{"formula": "Li2TiCl6", "sg": "C2/m", "xc": "r²SCAN, of the electrons alone, at long wavelengths", "n_max − n_min": 0.128, "refractive index": 1.893}
{"formula": "rosiaite-type CaSb2O6", "xc": "HSE06, of the electrons alone, at long wavelengths", "n_max − n_min": 0.173, "refractive index": 1.790}
{"formula": "ordered TlI1.5Br0.5", "sg": "I4mm", "xc": "r²SCAN, of the electrons alone, at long wavelengths", "n_max − n_min": 0.944, "refractive index": 2.483}
{"formula": "Ba2ZnI2Cl4", "sg": "Fmm2", "xc": "r²SCAN, of the electrons alone, at long wavelengths", "n_max − n_min": 0.035, "refractive index": 1.877}
{"formula": "Cs2HgSe2", "sg": "Pbam", "xc": "r²SCAN, of the electrons alone", "n_max − n_min": 0.345, "refractive index": 1.978}
{"formula": "CaSn(BO3)2", "sg": "R-3", "xc": "r²SCAN, of the electrons alone", "n_max − n_min": 0.120, "refractive index": 1.760, "observed": "size of the birefringence = 0.118 (nordenskioldine), refractive index = 1.66 (at 589 nm, along c, mineral optical data)"}
{"formula": "Na3Ge2Cl7", "sg": "P1", "xc": "r²SCAN, of the electrons alone, at long wavelengths", "n_max − n_min": 0.131, "refractive index": 1.749}
{"formula": "Bi(CN2)F", "sg": "Pmmm", "xc": "HSE06, of the electrons alone, at long wavelengths", "n_max − n_min": 1.096, "refractive index": 2.170}
{"formula": "LaBiTe3", "sg": "C2/m", "xc": "r²SCAN, of the electrons alone, at long wavelengths", "n_max − n_min": 0.720, "refractive index": 3.419}
{"formula": "MgF2", "sg": "I4/m", "xc": "r²SCAN, of the electrons alone, at long wavelengths", "n_max − n_min": 0.025, "refractive index": 1.325, "observed": "MgF2 (P42/mnm): size of the birefringence = 0.012 (single crystal, at 589.3 nm), refractive index = 1.35 (at 4000 nm)"}
{"formula": "Ta2O3BrCl3", "sg": "Cm", "xc": "r²SCAN, of the electrons alone", "n_max − n_min": 0.192, "refractive index": 1.986}
{"formula": "Li2AuAlAs2", "sg": "Ibam", "xc": "r²SCAN, of the electrons alone, at long wavelengths", "n_max − n_min": 1.249, "refractive index": 3.600}